Computed values

[PBEsol] D022 NbAl3, +2% [110] uniaxial strain: lowest optical phonon at the zone centre (negative if imaginary) = 171.5 cm⁻¹
[r2SCAN+U] FeF3 (C2): largest atomic moment = 4.07 μB, magnetisation = 0.21 T, lead of parallel spins over the best other order = -122.3 meV per magnetic atom; vs measured: FeF3 (R-3c): saturation magnetisation 0.004 T (300 K, weak ferromagnetic moment); FeF3 (pyrochlore, Fd-3m): ordered moment 3.32 μB (for Fe, neutron diffraction)
[r²SCAN] Mg2MnAsN (P4/mmm, #123): volume = 14.7 Å³/atom
[PBE] AuCu3-type YSn3 (Pm-3m): density = 7.01 g/cm³, energy above competing phases = 34 meV/atom, cohesive energy = 3.85 eV/atom, states at Fermi level = 0.63 per eV per atom
[r²SCAN] ThCuAl (P6_3mc, #186): density = 8.29 g/cm³, energy above competing phases = 54 meV/atom, cohesive energy = 4.79 eV/atom, states at Fermi level = 0.36 per eV per atom
[optB86b-vdW] BiTi2NCl2 (P2/m): formation energy = -1.50 eV/atom
[r2SCAN+rVV10] beta-Tl2TeO3: volume = 19.5 Å³/atom; vs measured: Tl2TeO3 (Pban): volume 20.17 Å³/atom (298 K, diffraction)
[GW (G0W0 from PBEsol)] Sc2AlIn3N6 (C2/m, #12): calculated band gap = 2.70 eV
[r²SCAN] MgAuGa4 (I4/mcm, #140): width of the hyperbolic range of photon energy = 0.00 eV, chroma C* = 1, lightness L* = 88, redness a* = 0.00, yellowness b* = -1, least plasma energy over polarisations = 3.80 eV
[PBE] Al3InSb4 (P-43m, #215) (remark: doubtful): mean electron effective mass = 0.06 m_e
[PBEsol] SrCaF4 (P4/mmm, #123): bulk modulus = 80 GPa
[r²SCAN] TiRhSi (Pnma, #62): density = 6.91 g/cm³, cohesive energy = 5.96 eV/atom, states at Fermi level = 0.84 per eV per atom
[r²SCAN] OsGaGe (P4/nmm, #129): formation energy = -0.05 eV/atom
[PBEsol] AlBP2 (R3m, #160): density = 2.615 g/cm³, mean distance to the nearest neighbour = 2.076 Å, lattice constant a = 3.505 Å, lattice constant c = 17.86 Å, mean distance from the P site to its first shell of neighbours = 2.134 Å
[r²SCAN] LiTlCoS2 (Imma, #74): net magnetic moment = 0.00 μB/atom
[PBEsol] SiGe (P-6m2, #187), -1.2% (10-10) biaxial strain: volume = 20.8 Å³/atom
[HSE06] Sn3SSe5, antimony at the selenium position (Sb(Se)) (site 3 of 5) in a sheet, 1-in-15 replacement (remark: doubtful): electron affinity = 5.55 eV
[PBE0@PBE] Zn2SeTe (P-4m2, #115), -2.4% (001) biaxial strain: calculated band gap = 2.58 eV; vs measured: unstrained ZnSe0.5Te0.5 (alloy, F-43m): band gap 2.3 eV
[r2SCAN+U] NaYNiRuO6 (Pc, #7): density = 5.56 g/cm³
[r2SCAN+rVV10] Tl2ZnTe4 (I-42d): bulk modulus = 21 GPa
[r2SCAN+rVV10] TiO(OH)2 (Cm, #8): net magnetic moment = 0.00 μB/atom
[r2SCAN+rVV10] Ca2SnCl6 (R-3, #148): volume = 28.2 Å³/atom
[r²SCAN] LiTaO2 (R3m), temperature: 300: lattice thermal conductivity in its best direction at 300 K by the Boltzmann equation in r2SCAN = 37.01 W/(m K), lattice thermal conductivity in its worst direction at 300 K by the Boltzmann equation in r2SCAN = 7.85 W/(m K), ratio of the best direction's lattice thermal conductivity to the worst's at 300 K by the Boltzmann equation in r2SCAN = 4.71, mean lattice thermal conductivity with one isotope of each element at 300 K by the Boltzmann equation in r2SCAN = 27.40 W/(m K), mean width of the phonons, as a share of their frequency, at 300 K by the Boltzmann equation in r2SCAN = 2.0 %, share of the lattice thermal conductivity that is tunnelling between modes at 300 K by the Boltzmann equation in r2SCAN = 1 %
[rigid-ion Morse (force field)] MgZnO2 (P-4m2, #115), (100) biaxial strain, ε_∥ = +1.6%, ε_⊥ = 0: energy relative to the unstrained cell = 5.581 meV/atom, mean in-plane stress, positive in tension = 4.543 GPa